{"compound": "ZrMgS3", "space_group": "P21/m", "method": "r²SCAN", "pressure coefficient of the band gap dE_g/dP [meV/GPa]": -52.0, "theoretical band gap volume deformation potential [eV]": 2.61, "theoretical change in the smallest direct energy gap per unit volumetric strain [eV]": 2.61, "bulk modulus B [GPa]": 50.1}
{"compound": "MgGe2O5", "space_group": "P-1", "method": "r²SCAN", "pressure coefficient of the band gap dE_g/dP [meV/GPa]": 48.1, "theoretical band gap volume deformation potential [eV]": -6.92, "theoretical change in the smallest direct energy gap per unit volumetric strain [eV]": -7.27, "bulk modulus B [GPa]": 144}
{"compound": "fluorite-type radium fluoride", "method": "r²SCAN", "pressure coefficient of the band gap dE_g/dP [meV/GPa]": 60.9, "theoretical band gap volume deformation potential [eV]": -3.38, "theoretical change in the smallest direct energy gap per unit volumetric strain [eV]": -4.30, "bulk modulus B [GPa]": 55.5}
{"compound": "ScCuSrSe3", "space_group": "Cmcm", "method": "r²SCAN", "pressure coefficient of the band gap dE_g/dP [meV/GPa]": -15.8, "theoretical band gap volume deformation potential [eV]": 0.89, "theoretical change in the smallest direct energy gap per unit volumetric strain [eV]": -0.15, "bulk modulus B [GPa]": 56.1}
{"compound": "Ba3SrTa2O9", "space_group": "P63/m", "method": "r²SCAN", "pressure coefficient of the band gap dE_g/dP [meV/GPa]": -10.9, "theoretical band gap volume deformation potential [eV]": 0.97, "theoretical change in the smallest direct energy gap per unit volumetric strain [eV]": 0.34, "bulk modulus B [GPa]": 89.1}
{"compound": "C28H38Cl2Cu2N2P2PtS2", "space_group": "P-1", "method": "r2SCAN+rVV10", "pressure coefficient of the band gap dE_g/dP [meV/GPa]": -32.8, "theoretical band gap volume deformation potential [eV]": 0.34, "theoretical change in the smallest direct energy gap per unit volumetric strain [eV]": 0.42, "bulk modulus B [GPa]": 10.4}
{"compound": "Cu17Ca7O24", "space_group": "Pm", "method": "r²SCAN", "pressure coefficient of the band gap dE_g/dP [meV/GPa]": 18.3, "theoretical band gap volume deformation potential [eV]": -1.13, "theoretical change in the smallest direct energy gap per unit volumetric strain [eV]": -1.40, "logarithmic derivative of the magnetic moment with respect to volume": 0.01, "bulk modulus B [GPa]": 61.7}
{"compound": "barium hexaferrite (BaFe12O19)", "space_group": "P63/mmc", "method": "r2SCAN+U", "pressure coefficient of the band gap dE_g/dP [meV/GPa]": -17.4, "theoretical band gap volume deformation potential [eV]": 3.14, "logarithmic derivative of the magnetic moment with respect to volume": 0.10, "bulk modulus B [GPa]": 181}
{"compound": "PdBiTeO6", "space_group": "P-31c", "method": "r²SCAN", "pressure coefficient of the band gap dE_g/dP [meV/GPa]": 5.5, "theoretical band gap volume deformation potential [eV]": -0.75, "theoretical change in the smallest direct energy gap per unit volumetric strain [eV]": -0.68, "logarithmic derivative of the magnetic moment with respect to volume": -0.01, "bulk modulus B [GPa]": 137}
{"compound": "NbFeNiO4F2", "space_group": "Pm", "method": "r2SCAN+U", "pressure coefficient of the band gap dE_g/dP [meV/GPa]": -23.9, "theoretical band gap volume deformation potential [eV]": 3.79, "logarithmic derivative of the magnetic moment with respect to volume": 0.04, "bulk modulus B [GPa]": 159}
{"compound": "BeCd3O4", "space_group": "Pmn21", "method": "r²SCAN", "pressure coefficient of the band gap dE_g/dP [meV/GPa]": 5.6, "theoretical band gap volume deformation potential [eV]": -0.72, "theoretical change in the smallest direct energy gap per unit volumetric strain [eV]": -0.72, "bulk modulus B [GPa]": 129}
{"compound": "C14H26Mo2N3NaO17", "space_group": "P1", "method": "r2SCAN+U+rVV10", "pressure coefficient of the band gap dE_g/dP [meV/GPa]": 57.2, "theoretical band gap volume deformation potential [eV]": -1.15, "theoretical change in the smallest direct energy gap per unit volumetric strain [eV]": -1.00, "bulk modulus B [GPa]": 20.1}
{"compound": "AgBaB3S6", "space_group": "Cc", "method": "r²SCAN", "pressure coefficient of the band gap dE_g/dP [meV/GPa]": -61.0, "theoretical band gap volume deformation potential [eV]": 1.27, "theoretical change in the smallest direct energy gap per unit volumetric strain [eV]": 1.65, "bulk modulus B [GPa]": 20.9}
{"compound": "orthorhombic lanthanum chromite", "method": "r2SCAN+U", "pressure coefficient of the band gap dE_g/dP [meV/GPa]": 6.7, "theoretical band gap volume deformation potential [eV]": -1.23, "logarithmic derivative of the magnetic moment with respect to volume": 0.25, "bulk modulus B [GPa]": 185, "experiment": "bulk modulus = 188 GPa (high-pressure neutron powder diffraction at room temperature)"}
{"compound": "CaLaAgS3", "space_group": "Cmcm", "method": "r²SCAN", "pressure coefficient of the band gap dE_g/dP [meV/GPa]": -18.0, "theoretical band gap volume deformation potential [eV]": 0.88, "theoretical change in the smallest direct energy gap per unit volumetric strain [eV]": 0.30, "bulk modulus B [GPa]": 48.7}
{"compound": "PdC10N2H10I2", "space_group": "C2/m", "method": "r2SCAN+rVV10", "pressure coefficient of the band gap dE_g/dP [meV/GPa]": -250, "theoretical band gap volume deformation potential [eV]": 2.20, "theoretical change in the smallest direct energy gap per unit volumetric strain [eV]": 2.19, "bulk modulus B [GPa]": 8.8}
{"compound": "HoSeO3F", "space_group": "P21/c", "method": "r²SCAN", "remark": "4f levels left out", "pressure coefficient of the band gap dE_g/dP [meV/GPa]": -4.6, "theoretical band gap volume deformation potential [eV]": 0.33, "theoretical change in the smallest direct energy gap per unit volumetric strain [eV]": 0.49, "bulk modulus B [GPa]": 70.1}
{"compound": "V3Sc2O8", "space_group": "P-1", "method": "r2SCAN+U", "pressure coefficient of the band gap dE_g/dP [meV/GPa]": -0.2, "theoretical band gap volume deformation potential [eV]": 0.04, "theoretical change in the smallest direct energy gap per unit volumetric strain [eV]": 0.39, "logarithmic derivative of the magnetic moment with respect to volume": 0.35, "bulk modulus B [GPa]": 187}
{"compound": "SrZr3O4F6", "space_group": "Fm-3m", "method": "r²SCAN", "pressure coefficient of the band gap dE_g/dP [meV/GPa]": 10.4, "theoretical band gap volume deformation potential [eV]": -1.78, "theoretical change in the smallest direct energy gap per unit volumetric strain [eV]": -1.88, "bulk modulus B [GPa]": 170}
{"compound": "lithium superoxide (LiO2)", "space_group": "Pbca", "method": "r²SCAN", "pressure coefficient of the band gap dE_g/dP [meV/GPa]": -17.4, "theoretical band gap volume deformation potential [eV]": 0.70, "theoretical change in the smallest direct energy gap per unit volumetric strain [eV]": 0.77, "logarithmic derivative of the magnetic moment with respect to volume": 0.23, "bulk modulus B [GPa]": 40.4}
{"compound": "ZnAg2SrF8", "space_group": "P-1", "method": "r²SCAN", "pressure coefficient of the band gap dE_g/dP [meV/GPa]": 22.1, "theoretical band gap volume deformation potential [eV]": -0.97, "theoretical change in the smallest direct energy gap per unit volumetric strain [eV]": -0.97, "logarithmic derivative of the magnetic moment with respect to volume": -0.02, "bulk modulus B [GPa]": 43.9}
{"compound": "NiSnP2O8", "space_group": "P21/m", "method": "r2SCAN+U", "pressure coefficient of the band gap dE_g/dP [meV/GPa]": 24.9, "theoretical band gap volume deformation potential [eV]": -1.49, "theoretical change in the smallest direct energy gap per unit volumetric strain [eV]": -0.85, "logarithmic derivative of the magnetic moment with respect to volume": -0.03, "bulk modulus B [GPa]": 59.8}
{"compound": "Ba3Hf2O5S2", "space_group": "I4/mmm", "method": "r²SCAN", "pressure coefficient of the band gap dE_g/dP [meV/GPa]": -20.7, "theoretical band gap volume deformation potential [eV]": 1.93, "theoretical change in the smallest direct energy gap per unit volumetric strain [eV]": 1.02, "bulk modulus B [GPa]": 93.1}
{"compound": "NaNdS2", "space_group": "R-3m", "method": "r²SCAN", "remark": "4f levels left out", "pressure coefficient of the band gap dE_g/dP [meV/GPa]": -64.1, "theoretical band gap volume deformation potential [eV]": 2.76, "theoretical change in the smallest direct energy gap per unit volumetric strain [eV]": 2.07, "bulk modulus B [GPa]": 43.1}